When orthorhombic Y<sub>3</sub>GaO<sub>6</sub> (Cmc2<sub>1</sub>) is calculated with r2SCAN, the a-axis CTE at 300 K is 8.7 ×10⁻⁶ K⁻¹, the thermal expansion coefficient along the b axis at 300 K is 9.2 ×10⁻⁶ K⁻¹ and the axial thermal expansivity α<sub>c</sub> at 300 K is 6.4 ×10⁻⁶ K⁻¹. Measurements on it find a linear thermal expansion coefficient of 10.7 10⁻⁶/K (polycrystal, 69.98% dense, 295 to 1273 K, dilatometry).